DFT results

EAM (force field) run on trigonal Zr2PdAu3Al2 (space group P3m1) (remark: without LO-TO splitting) finished: highest Γ-point phonon frequency = 241 1/cm
DFT (r2SCAN) run on tetragonal EuRhSi3 (space group I4mm) finished: total magnetic moment per atom = 0.00 Bohr magnetons per atom
r2SCAN+U run on monoclinic Mn3Ga2O8 (space group C2/m), at 300 K finished: lattice thermal conductivity (kL) = 12 W/m·K, phonon thermal conductivity of the isotopically pure crystal = 12 W/m·K, κph with boundary scattering for 100 nm grains = 6.9 W/m·K, phonon thermal diffusivity = 4.2 mm²/s, CV = 2.78 MJ/(m³ K), heat-capacity-weighted anharmonic phonon linewidth as a percentage of frequency = 1.6
r2SCAN+rVV10 run on tetragonal AgAl5Te8 (space group P-42m), at 300 K finished: lattice thermal conductivity (kL) = 2.7 W/m·K, phonon thermal conductivity of the isotopically pure crystal = 2.8 W/m·K, κph with boundary scattering for 100 nm grains = 1.8 W/m·K, phonon thermal diffusivity = 2.2 mm²/s, CV = 1.24 MJ/(m³ K), heat-capacity-weighted anharmonic phonon linewidth as a percentage of frequency = 1.1
r2SCAN+U run on Ba2NiWO6 (space group Fm-3m), (100) surface, ending in NiWO4 over O, from the bulk band edges finished: surface ionisation energy = 6.94 eV
DFT (r2SCAN) run on orthorhombic Sr2Au3In5 (space group Cmc21) finished: DOS at EF with SOC = 0.38 per eV per atom
DFT (r2SCAN) run on TaCuSi (space group P-62m) finished: average volume per atom = 13.9 A^3/atom
r2SCAN with HSE06 band edges run on Bi2MgO4 (space group C2/m), Cl on O's site, site 4i at 0.38 0 0.55, in the growth that favours it most finished: formation energy with the Fermi level at midgap = 1.17 eV
hybrid DFT (HSE06) run on amorphous La42Si40Y10Ti8 oxide (remark: a learned potential made the glass) finished: calculated Eg including tail states = 5.218 eV
DFT (r2SCAN) run on rhombohedral AgAl (space group R-3m) finished: EFG tensor eigenvalue Vzz for Ag = -0.57 ×10²¹ V/m², Ag-site field-gradient asymmetry parameter = 0.00, EFG tensor eigenvalue Vzz for Al = -0.98 ×10²¹ V/m², Al-site field-gradient asymmetry parameter = 0.00, magnitude of e²qQ/h at the Al site = 3.46 MHz, highest Al NQR frequency = 1.04 MHz
DFT (r2SCAN) run on Hf4Mn3Co (space group P2/m) finished: Bader partial charge averaged over Hf sites = 0.94 e, Bader partial charge averaged over Mn sites = -0.80 e, Bader partial charge averaged over Co sites = -1.36 e
DFT (r2SCAN) run on tetragonal Ti4TaPt5 (space group P4/mmm) finished: Bader partial charge averaged over Ti sites = 1.41 e, Bader partial charge averaged over Ta sites = 1.18 e, Bader partial charge averaged over Pt sites = -1.36 e
DFT (r2SCAN) run on monoclinic IrGa (space group C2/m) finished: average volume per atom = 14.2 A^3/atom [experiment: IrGa (Pm-3m): volume 13.55 Å³/atom (diffraction)]
r2SCAN+U run on Ba6Co5O15 (space group P1) finished: shear modulus = 50.6 GPa, modulus of elasticity = 131 GPa, Poisson's ratio (μ) = 0.30, density = 6.16 g/cm3, bulk modulus −V(∂P/∂V) = 106 GPa, elastic anisotropy index Aᵁ = 0.54
r2SCAN+U+rVV10 shifted to the HSE06 gap run on monoclinic Pm2MnCl8 (space group C2/m) finished: refractive index extrapolated to infinite wavelength = 1.87, high-frequency dielectric constant = 3.49, optical constant n at 589 nm = 1.90, Δn(λ → ∞) = 0.087, Δn(589 nm) = 0.094, Abbe number = 36
r2SCAN+rVV10 run on monoclinic BiSb2 (space group C2/m) finished: ε″ (interband, 3 eV) = 26, ε″ (interband, 5 eV) = 6.0